Computed values

compound, space group, system, experiment, method, remark, result
ZnFr2F4, I4/mmm, -, -, r²SCAN, -, energy above hull 0.0 meV/atom; density 6.98 g/cm³; formation energy with spin-orbit coupling -2.778 eV/atom
Sn2Mn6CN, P4/mmm, -, -, r²SCAN, -, interband ε2 (0.5 eV) 44; interband ε2 (0.75 eV) 41; interband ε2 (1 eV) 30; interband ε2 (1.25 eV) 28; interband ε2 (1.5 eV) 24; interband ε2 (2 eV) 16
HfSSe, P3m1, -, -, r2SCAN+rVV10, -, calculated smallest direct gap 1.069 eV
MnHg3Br8, R-3m, -, -, r2SCAN+U+rVV10 shifted to the HSE06 gap, -, calculated onset above band gap 0.63 eV; onset of direct absorption at 10 per μm 3.74 eV; direct absorption at 589 nm 0.00 per μm; efficiency of an ideal solar cell 0.5 μm thick by direct absorption 2.8 %
Mg5Rb2As4, Cmcm, "substitutional Se on the As site, Wyckoff site 8f, x = 0, y = 0.27, z = 0.1, optimal growth conditions for forming this defect", -, r2SCAN+rVV10 with HSE06 band edges, -, formation energy with Fermi level in mid gap 0.13 eV
Sr2VB2O6, R-3m, -, -, r2SCAN + SOC, -, "orbital moments (spins along a, V) -0.026 μB"
KAgYBr5, C2/c, -, -, r2SCAN+rVV10, -, distance to the next valence band 0.06 eV
Cu2LuO4, I4_1/a, -, -, r²SCAN, -, elastic constant (C16) 27.7 GPa
lanthanum fluorocarbonate, P-62m, "O vacancy, on the 3g position, fractional coordinates 0.42, 0, 0.5", -, HSE, "The perfect crystal gains by a distortion that a defect or a carrier set off in another calculation, so it is probably unstable at 0 K, and these numbers are for the undistorted form", transition level above valence band (-1/-2) 5.97 eV; transition level below conduction band (-1/-2) 0.87 eV
Pt9Cr2Hf, P4/mmm, -, -, r²SCAN, -, resistivity times mean free path along worst axis 16.8 ×10⁻¹⁶ Ω m²; spin polarisation of current 3 %
Sr4Zn3F14, P-62m, "neutral F vacancy, site 2d at 1/3 2/3 0.5, F-rich", -, r²SCAN, "Another defect let the crystal relax to a form that is 2 meV per atom lower, so the crystal is unstable at 0 K, and these numbers are for the undistorted form", unrelaxed formation energy 5.72 eV; change of net moment 1 μB
Ba5Ru2O11, C2/c, "(010)-oriented surface, outermost layer Ba (out of Ba3Ru2), subsurface O, 4 O, Ba2Ru2 (out of Ba3Ru2) and 2 O", -, r²SCAN, -, outer atoms move out from slab middle (Ba) -0.34 Å
ordered Mg0.5Zn0.5O, Pna2_1, -, "Mg0.5Zn0.5O (alloy, P63mc): band gap 4.5 eV (film)", HSE, -, calculated least direct gap 3.92 eV
PbHgCa, P6_3/mmc, "(0001)-oriented surface, outermost layer half a layer of Ca, subsurface HgPb", -, r²SCAN, -, tensile surface stress averaged over directions 0.6 N/m
MgAg2Rb3F9, P-3m1, -, -, HSE, -, calculated least direct gap 0.40 eV
Mg0.625Ni0.375TiO3, R-3, random alloy, -, r2SCAN+U, -, mean sizes of spin moments in atomic spheres (Ni) 1.69 μB
Nb4SiSe8, R3m, -, -, r²SCAN, -, distance to the next valence band of its spin 0.10 eV
Cr2Y2Si3, C2/m, -, -, GGA-PBEsol, without LO-TO splitting, top optical phonon 411 cm⁻¹
IrCo14Fe, Amm2, -, -, r²SCAN, -, states at the Fermi level per eV per atom of its element (Fe 3d) 0.37; states at the Fermi level per eV per atom of its element (Co 3d) 0.57; states at the Fermi level per eV per atom of its element (Ir 5d) 0.46
GaHg2CuS4, I-4, -, -, r²SCAN, -, lattice thermal conductivity along a at 300 K by the Boltzmann equation in r2SCAN 0.90 W/(m K); lattice thermal conductivity along b at 300 K by the Boltzmann equation in r2SCAN 0.90 W/(m K); lattice thermal conductivity along c at 300 K by the Boltzmann equation in r2SCAN 0.87 W/(m K); free path beyond which half of the heat is carried at 300 K by the Boltzmann equation in r2SCAN 23.4 nm; mean lattice thermal conductivity with one isotope of each element at 300 K by the Boltzmann equation in r2SCAN 0.89 W/(m K); share of the heat-carrying phonons' scattering that is by four-phonon collisions at 300 K by the Boltzmann equation in r2SCAN 36.6 %
GeSi, Pmma, -, -, r²SCAN, -, mean Bader charge (Ge) -0.18 e; mean Bader charge (Si) 0.18 e
InCo4Ge6, I-42m, -, -, r²SCAN, -, bulk modulus 139 GPa
ZnHg4S4Se, R3m, -, -, MACE-MPA-0 (machine-learned potential), -, lowest optical phonon at the zone centre (negative if imaginary) 20.44 cm⁻¹
RuLaCa2Sr, P4/mmm, -, -, r²SCAN, -, energy of formation -0.1 eV per atom
Au4La2Ca3, P2_1/c, -, -, r²SCAN, -, states at the Fermi level 0.71 per eV per atom
Ir2SrAs2, I4/mmm, -, -, r²SCAN, -, states at the Fermi level 0.41 per eV per atom
Tl3Rh2Gd3, P-62m, -, -, r²SCAN, the magnetic order is undecided, net moment 0.9 μB per atom
Bi2In4S9, P21/m, -, -, r2SCAN + SOC, -, undoped carriers of each sign (900 K) 6.7e+15 per cm³
InCuNiTi, F-43m, "(100)-oriented surface, outermost layer NiCu, subsurface TiIn and, on the other side, outermost layer TiIn, subsurface NiCu", -, r²SCAN, -, mean surface energy 2.02 J/m²; mean tensile surface stress averaged over directions 2.8 N/m
fibrous red phosphorus, P-1, electrons, -, r2SCAN + SOC, -, Seebeck coefficient at 600 K (doping 1e+18 per cm³) -695 μV/K; Seebeck coefficient at 600 K (doping 1e+19 per cm³) -497 μV/K; Seebeck coefficient at 600 K (doping 1e+20 per cm³) -300 μV/K; Seebeck coefficient at 600 K (doping 1e+21 per cm³) -110 μV/K
NaTlSe2O8, C2/m, -, -, r2SCAN + SOC, -, valence spin splitting 0.00 meV; valence spin splitting coefficient α 0.00 eV Å; conduction spin splitting 0.00 meV; conduction spin splitting coefficient α 0.00 eV Å
Ti2CrNiRh2Al2, P-4m2, -, -, r²SCAN, -, plasma frequency 2.74 eV; rms Fermi velocity 2.78 ×10⁵ m/s; resistivity times mean free path 19.7 ×10⁻¹⁶ Ω m²; lowest plasma frequency 2.67 eV; highest plasma frequency 2.88 eV; resistivity times mean free path along best axis 18.8 ×10⁻¹⁶ Ω m²